Computed values

At the r2SCAN meta-GGA level, YIn (Cmcm) shows an interband ε2 at 3 eV of 9.7 and an interband ε2 at 5 eV of 11. According to r2SCAN meta-GGA, CaMg4Au (Pmma) has an average Ca Bader charge of 1.30 e, an average Mg Bader charge of 0.71 e and an average Au Bader charge of -4.14 e. At the r2SCAN+rVV10 with HSE06 band edges level, a H interstitial defect in divanadium pentoxide (C2/m) shows an E_ZPL (hole capture, initial charge 0) of 2.35 eV, an E_rel (h⁺ capture at q = 0) of 0.32 eV, a PL band maximum ħω_max for radiative capture of a VBM hole in charge state 0 of 2.02 eV and a photoluminescence linewidth at 300 K for recombination of a valence-band hole with the defect in charge state 0 of 0.31 eV. According to r2SCAN meta-GGA, La8NiRh5 (I-4) has a density of states at the Fermi level of 0.62 per eV per atom. According to r2SCAN meta-GGA, SrPdIn4 (Cmcm) has an average second-order on-site IFC of Sr atoms of 63 N/m, an average second-order on-site IFC of Pd atoms of 100 N/m and an average second-order on-site IFC of In atoms of 69 N/m. At the DFT (PBEsol) level, Fe2Pt2NiAuCu2 (P-4m2) (1:1 superlattice) shows an E_f of -0.1 eV atom⁻¹. At the r2SCAN+rVV10 shifted to the HSE06 gap level, CaSc2Se4 (P2/m) shows a refractive index at 589 nm approximately along c* of 2.70, a refractive index nb at 589 nm of 2.97 and a RI at 589 nm (vibration direction 6° from a) of 3.06. According to r2SCAN meta-GGA, Sc2Zr2Co2In5 (P2/m) has a shear modulus G of 48 GPa and an E of 121 GPa. At the HSE06 hybrid DFT level, electrons in TmVO4 (I41/amd) shows a (S²σ/τ)_max at T = 300 K of 4.4 ×10¹⁰ W/(m K² s), a (S²σ/τ)_max at T = 600 K of 12 ×10¹⁰ W/(m K² s) and a (S²σ/τ)_max at T = 900 K of 20 ×10¹⁰ W/(m K² s). At the r2SCAN+rVV10 shifted to the HSE06 gap level, Li4PmTm3Te8 (R-3m) shows a zero-frequency electronic refractive index of 2.77, an ion-clamped dielectric constant of 7.69, a refractive index at 589 nm of 3.16, an optical birefringence (λ → ∞) of 0.139, a refractive-index anisotropy at 589 nm of 0.277 and a direct optical absorption onset E_onset at 1 μm⁻¹ of 2.71 eV. At the r2SCAN and r2SCAN+rVV10 level, Rb6HgS4 (P63mc) shows an ωLO,max of 249 cm^-1. At the r2SCAN meta-GGA level, Y2Si3O3N4 (P-42_1m) shows a volume per atom of 12 Å³/atom. At the r2SCAN meta-GGA level, ordered MgSn0.5Si0.5N2 (I-42m) (at 15 GPa) shows a theoretical Eg^dir of 2.912 eV. At the r2SCAN+rVV10 level, gold diantimonide (P-3m1) shows a shortest Au–Sb distance of 2.80 Å. According to r2SCAN+rVV10 with HSE06 band edges, P6_3/mmc Tb (10-10) on top of Pbca HfO2 (010) (remark: this method failed a lab check: a barrier's change between two metals on one substrate; 4f levels left out) has an n-type Schottky barrier of 0.85 eV and a p-type Schottky barrier of 5.16 eV. At the r2SCAN with hybrid band edges level, a-Al0.6Si0.4O1.7 in contact with GaN (remark: a learned potential made the glass) shows a hole injection barrier of 1.606 eV. According to r2SCAN+rVV10, CsRbK2OCl2 (I4mm) has a shortest K–O distance of 2.55 Å, a shortest Rb–O distance of 2.65 Å, a shortest Cs–O distance of 2.73 Å and a shortest K–Cl distance of 3.34 Å. At the r2SCAN meta-GGA level, Ho4RhIn (F-43m) (remark: metallic, and in good metals electrons carry most of the heat) shows a bulk/shear modulus ratio of 1.96, a P-wave velocity VP of 3.49 km/s, a transverse sound velocity of 1.92 km/s, a mean sound velocity vm of 2.14 km/s, a Debye temperature of 216 K and a theoretical minimum κL of 0.47 W/(m K). According to r2SCAN meta-GGA, L21 Co2MnAl has a theoretical VBM–CBM gap of 0.0 eV. According to r2SCAN meta-GGA, LaCeAsO2 (I4mm) has an As quadrupolar coupling magnitude of 39.7 MHz, a maximum arsenic nuclear quadrupole resonance (NQR) frequency of 19.9 MHz, a principal component of the electric field gradient at the oxygen site of -1.05 ×10²¹ V/m², a (Vxx − Vyy)/Vzz at the O site of 0.56, an O quadrupolar coupling magnitude of 0.652 MHz and a maximum oxygen nuclear quadrupole resonance (NQR) frequency of 0.185 MHz. According to r2SCAN+rVV10, amorphous H30Si29N27C14 at 2.212 g/cm³ (remark: a learned potential made the glass) has an E of 123.883 GPa, a mean nearest-neighbour bond distance of 1.792 Å, a formation energy per atom (E_form) of -0.489 eV atom⁻¹ and a pressure (p) of -1.887 GPa. At the r2SCAN meta-GGA level, Ti8Ni3Pd (P4/mmm) shows an average Ni Bader charge of -1.43 e and an average Pd Bader charge of -1.39 e. According to r2SCAN meta-GGA, La8NiIr3Au4 (R-3m) has a number of electrons in occupied 5d states per Ir atom of 8.0, a centre of gravity of the occupied Ir 5d states with respect to the Fermi energy of -2.59 eV, a number of electrons in occupied 5d states per Au atom of 9.6 and a centre of gravity of the occupied Au 5d states with respect to the Fermi energy of -4.98 eV. According to HSE06 hybrid DFT, AgCuBrCl2 (P-1) has a theoretical VBM–CBM gap of 2.0 eV. According to r2SCAN+rVV10, C7H14CuN4S2 (P21) has a principal component of the electric field gradient at the copper site of -7.41 ×10²¹ V/m², a (Vxx − Vyy)/Vzz at the Cu site of 0.84, a Cu quadrupolar coupling magnitude of 39.4 MHz and a maximum copper nuclear quadrupole resonance (NQR) frequency of 21.9 MHz. According to r2SCAN+rVV10, Cu2AsF6 (C2/c) has a Cu atomic magnetic moment μ(Cu) of 0.42 μB. According to BEEF-vdW, monoclinic potassium chlorate(V) has an E_f of -0.7 eV atom⁻¹. Experiment gives it a formation enthalpy of -397.7 kJ/mol (298.15 K, National Bureau of Standards evaluation of thermochemical measurements). According to r2SCAN+SOC, the (10-10) facet of LaRh2 (P6_3/mmc) (13.9 Å slab) has a density of states within about 0.2 eV of the Fermi energy of 0.863 states/eV per atom. At the r2SCAN meta-GGA level, TlFeVS3 (P2_1/m) shows a principal component of the electric field gradient at the thallium site of 15.1 ×10²¹ V/m², a (Vxx − Vyy)/Vzz at the Tl site of 0.57, a principal component of the electric field gradient at the iron site of -8.52 ×10²¹ V/m², a (Vxx − Vyy)/Vzz at the Fe site of 0.39, a principal component of the electric field gradient at the vanadium site of 3.04 ×10²¹ V/m² and a (Vxx − Vyy)/Vzz at the V site of 0.64. According to DFT (PBEsol), Zn3Cd2In2S8 (F222) (biaxial ε∥ = -2.4%, (001) plane) has a theoretical Eg^dir of 1.249 eV. According to r2SCAN meta-GGA, Sr2Rh3PdGe4 (P-4m2) has a shortest Rh–Ge distance of 2.51 Å, a shortest Pd–Ge distance of 2.52 Å and a shortest Sr–Ge distance of 3.30 Å. At the r2SCAN with HSE06 band edges level, a Nd-on-Na substitution in Rb2NaHoF6 (I4/m) (in the growth regime where the defect forms most readily) shows a formation energy in the +2 charge state with the Fermi level at the valence band maximum of -12.65 eV, a formation energy in the +1 charge state with the Fermi level at the valence band maximum of -5.45 eV, a formation energy in the 0 charge state with the Fermi level at the valence band maximum of 2.50 eV, a formation energy in the -1 charge state with the Fermi level at the valence band maximum of 10.74 eV and a formation energy in the -2 charge state with the Fermi level at the valence band maximum of 19.95 eV.